Computed values

With HSE06@PBE, we obtain for Ru4Ge3Si [R3] (-1.5% biaxial strain in the (0001) plane) (remark: doubtful: the k-points may have missed a band edge, or a crossing of bands) a calculated smallest valence-to-conduction band gap at the same k-point of 0.437 eV. Calculations on Li2Mg2In [P4/mbm] with r²SCAN yield a volume of 20.0 Å³/atom. Calculations on Rb4WO5 [I4] with r2SCANh yield a net magnetization of 0.00 Bohr magnetons per atom. With GGA-PBEsol, we obtain for LuVHg [Fmm2] (-1% biaxial strain in the (010) plane) a largest single-site spin moment (m_max) of 2.474 μ_B, a ΔE vs. the undeformed cell of 2.729 meV atom⁻¹ and an average in-plane stress (σxx + σyy)/2 (tensile > 0) of -2.099 GPa. Calculations on AgAl2BaSn [P4/nmm] with r²SCAN yield a net magnetization of 0.00 Bohr magnetons per atom. With r²SCAN, we obtain for BiSCl [Pnma] a hole effective mass in the heaviest direction of 2.02 m0, a valence-band DOS effective mass of 4.46 m0, a VB1–VB2 splitting at the VBM of 0.00 eV and a smallest separation ΔE_min to the next band for near-edge hole states of 0.00 eV. Calculations on CaSO4·2H2O [C2/c] with r2SCAN+rVV10 yield a volumetric mass density of 2.39 g/cm³, an energy above the convex hull of competing phases of 2 meV atom⁻¹ and an energy of cohesion of 4.40 eV atom⁻¹. Experimentally, it has a density of 2.32 g/cm³ (selenite (gypsum)). Calculations on tetragonal O3PbTi ((001) plane strained biaxially by +2.4%) with GGA-PBEsol yield a ΔE vs. the undeformed cell of 6.756 meV atom⁻¹. With PET-OMat-S (machine-learned potential), we obtain for CY2 [R-3m] (+1.5% strain applied along the [0001] axis) a lowest zone-center optical phonon frequency (negative if imaginary) of 129.1 cm-1. Calculations on BaLu2S4 [Pnma] with HSE yield a net magnetization of 0.00 Bohr magnetons per atom. Calculations on GeSe4Zn2 [I-42m] with HSE yield a net magnetization of 0.00 Bohr magnetons per atom. With r²SCAN, we obtain for N3NbTa2 [P-62m] a net magnetization of 0.00 Bohr magnetons per atom. With GGA-PBEsol, we obtain for AlIr2Y [R-3m] a volume of 17.0 Å³/atom. With r²SCAN, we obtain for Ag3S4Sb [P3_121] a volume of 23.2 Å³/atom. With PBE+D3(BJ), we obtain for AlInP2 [Cm] a calculated electronic band gap of 1.64 eV. When Al0.5In0.5P (alloy, F-43m) is measured, the smallest direct gap is 2.69 eV (film, 5 K). With r2SCAN+rVV10, we obtain for CaAu5 [F-43m] a volumetric mass density of 14.64 g/cm³, an energy above the convex hull of competing phases of 3 meV atom⁻¹, an energy of cohesion of 3.97 eV atom⁻¹ and a density of states at the Fermi level of 0.24 per eV per atom. Calculations on the (110) MgO surface [Fm-3m] (thickness t = 13.4 Å) with LAK yield a surface electron affinity (EA) of 2.36 eV. In the lab, MgO (rocksalt, Fm-3m) shows a surface electron affinity of 0.85 eV (300 K). With HSE, we obtain for Cs2O3Zr [Cmcm] a volume of 21.9 Å³/atom. With GGA-PBEsol, we obtain for Se_Sb (site 2 of 5) in As2Ga6InSb5 [R3m] (Se doping level: 20%) a D(E) averaged from about 0.4 eV below to about 0.4 eV above EF of 0.134 states/eV per atom. Calculations on AuO2Sc [P6_3/mmc] (at the lattice parameters of ScAgO2) with GGA-PBEsol yield a calculated electronic band gap of 1.65 eV. Calculations on Br6Ga2ILi [P1] with r2SCAN+rVV10 yield a bulk modulus of 8 GPa. Calculations on HoPtSn [P-62m] with r²SCAN (remark: 4f moments left out) yield a net magnetization of 0.00 Bohr magnetons per atom. With r2SCAN+rVV10, we obtain for rock-salt EuTe a formation energy from the elements of -1.97 eV atom⁻¹. Measurements on it find a formation enthalpy of -389.9 kJ/mol (rock-salt, 298 K). With r²SCAN, we obtain for CdF2I2K2 [I4/mmm] an electron density-of-states effective mass of 0.46 m0, an effective electron mass mn* in the direction of lowest mass of 0.34 m0, an electron effective mass in the heaviest direction of 0.56 m0, an energy separation to the next conduction band at the CBM of 3.17 eV, a valence-band DOS effective mass of 4.63 m0 and a hole effective mass in the lightest direction of 1.71 m0.